1. Zn4O(AsO4)2 (P2_1/c, monoclinic): r²SCAN electron effective mass at 12° from the normal to the bc plane 0.31 m₀, effective electron mass m*e (⊥ to that direction) 0.32 m₀
2. amorphous Al77Ti23 oxide: r²SCAN+rVV10 (remark: a learned potential made the glass; this method failed its lab check; its conductivities tend to be low) Allen–Feldman thermal conductivity κAF at T = 600 K 1.76 W/m·K
3. BaNb2As2 (I4/mmm, tetragonal): r²SCAN bulk modulus B0 80 GPa
4. MnSnTeO6 (P321, trigonal): r²SCAN+U shifted to the HSE06 gap ordinary refractive index at 589 nm 2.02, n (E ∥ c, λ = 589 nm) 1.98
5. C14 YRu2: r²SCAN (remark: metallic, and in good metals electrons carry most of the heat) bulk-to-shear modulus ratio 4.38, longitudinal sound velocity 5.02 km/s, S-wave velocity VS 2.10 km/s, mean sound velocity vm 2.37 km/s, Debye temperature TD 272 K, κph,min 0.76 W/m·K
6. Ca4PtAg (C2/c, monoclinic): GGA-PBEsol density of states within about 0.4 eV of the Fermi energy 0.639 states/eV per atom
7. C14H12Co3N2O12 (P-1, triclinic), evaluated at temperature T = 300 K: r²SCAN+rVV10 median velocity of phonons carrying heat along the worst-conducting direction 1.7 km/s, τ_median of heat carriers along the axis of smallest κ 6.7 ps
8. SrAl2S4 (Fddd, orthorhombic), (010) slab, terminated by S over 2 Sr and, on the other side, terminated by S over Al: r²SCAN average surface energy of the two slab faces 0.68 J/m^2, occupied surface-state energy relative to the VBM 0.61 eV, depth of empty surface states below the conduction band minimum 0.23 eV, half the trace of the mean surface stress tensor (tensile positive) 0.1 N/m
9. Ba5Sr3 (Cmmm, orthorhombic): r²SCAN bulk modulus B0 10 GPa
10. monoclinic Y2O3 (C2/m), no spin: r²SCAN+U V/N 13.8 Å^3/atom [experiment: Y2O3 (Ia-3): volume 14.89 Å³/atom (diffraction)]
11. Nb6Mo (C2/m, monoclinic): r²SCAN volume-normalized absorption cross section of a small nanosphere in water (400–700 nm) 12 μm²/μm³, volume-normalized absorption cross section of a small nanosphere in water (700–1350 nm) 4.4 μm²/μm³
12. Zr4CN3 (R-3m, rhombohedral): OFR2 crystal density 7.12 g/cm3, density of states at the Fermi level 0.30 per eV per atom
13. RbMnSn2I8 (P-1, triclinic): r²SCAN+U+rVV10 ⟨V_Bader⟩(Rb) 30.0 Å^3, ⟨V_Bader⟩(Mn) 13.7 Å^3, ⟨V_Bader⟩(Sn) 28.9 Å^3, ⟨V_Bader⟩(I) 46.7 Å^3
14. BiMnFeAmO6 (P2_1, monoclinic): r²SCAN+U shifted to the HSE06 gap calculated absorption threshold measured from the band-gap energy 0.97 eV, lowest photon energy with direct absorption coefficient α_dir ≥ 10 μm⁻¹ 2.24 eV, absorption coefficient at 589 nm from direct transitions 0.00 per μm, limiting efficiency of a 0.5-micrometre-thick solar cell based on the direct absorption spectrum 8.4 %
15. anti-CdCl2-type Cs2O (R-3m): r²SCAN+D3(BJ) V/N 32.9 Å^3/atom [experiment: volume 33.10 Å³/atom (diffraction)]
16. Rb6HgO2 (P-31m, trigonal): r²SCAN+rVV10 bare intraband plasma frequency ħω_p 0.96 eV, fraction of incident sunlight absorbed by an opaque specimen 72 %, daylight transmittance of a 10 nm film 80 %, spectral width of the hyperbolic regime 0.14 eV
17. LaIn3S6 (P2_1/m, monoclinic): r²SCAN elastic stiffness constant C11 111 GPa, elastic stiffness constant C12 58.4 GPa, elastic stiffness constant C13 49.1 GPa, elastic stiffness constant C22 133 GPa, elastic stiffness constant C23 37.2 GPa, elastic stiffness constant C33 90.6 GPa
18. γ-MoC (P-6m2, hexagonal), +1.5% (0001) biaxial strain, out-of-plane dimension fixed: LDA density of states within about 0.2 eV of the Fermi energy 0.216 states/eV per atom, average Fermi velocity 5.683 10⁵ m/s, strain-induced change in total energy 11.81 meV/atom, mean in-plane stress σ∥ (positive = tensile) 12.69 GPa
19. Ba2RhPtGa6 (R-3m): r²SCAN modulus of elasticity in shear 40.6 GPa, elastic modulus 104 GPa, Poisson's ratio (μ) 0.28, crystal density 7.42 g/cm3, bulk modulus under hydrostatic loading 78.5 GPa, universal anisotropy factor AU 1.0
20. SrIn2P2 (P63/mmc), N on P's site: r²SCAN+rVV10 with HSE06 band edges unpaired electron count at charge 0 0.00, unpaired electron count at charge -1 1
21. BaCa2F6 (C2/m): r²SCAN me* 0.62 m₀
22. Li3DySb2 (P-3m1, trigonal): r²SCAN V/N 21.2 Å^3/atom
23. La2ONCl (C2/m): r²SCAN V/N 22.0 Å^3/atom
24. K2NiF4-type Sr2MnO4: r²SCAN maximum local magnetic moment 2.43 μ_B, magnetisation μ0M 0.00 T, E(lowest non-FM order) − E(FM) -69 meV per magnetic atom [experiment: ordered moment 2.42 μB (K2NiF4 type, for Mn, along c, neutron diffraction)]
25. Ca2HgZnTe4 (R3m, rhombohedral): GGA-PBEsol (remark: without LO-TO splitting) highest phonon wavenumber at q = 0 (without LO–TO splitting) 230 cm^-1
26. RbGaSiO4 (P31c): r²SCAN E(VB) − E(VB−1) 0.00 eV
27. KYS2 (P6_3/mmc, hexagonal): CHGNet 0.3.0 (machine-learned potential) bulk modulus B0 35 GPa
28. Ag5ScF8 (I-4, tetragonal): r²SCAN bulk modulus B0 82 GPa
29. CoNiCuAl2 (P3m1, trigonal): GGA-PBEsol bulk modulus B0 151 GPa
30. Mo16FeNi31 (Fmm2): r²SCAN modulus of elasticity in shear 99 GPa, elastic modulus 262 GPa
31. NaIrH2Cl8 (C2/m): r²SCAN+rVV10 energy separation to the next valence band of the same spin 0.25 eV
32. Y3AlO6 (Cmc2_1, orthorhombic): r²SCAN elastic stiffness constant C11 271 GPa, elastic stiffness constant C12 80.6 GPa, elastic stiffness constant C13 95.1 GPa, elastic stiffness constant C22 252 GPa, elastic stiffness constant C23 96.3 GPa, elastic stiffness constant C33 316 GPa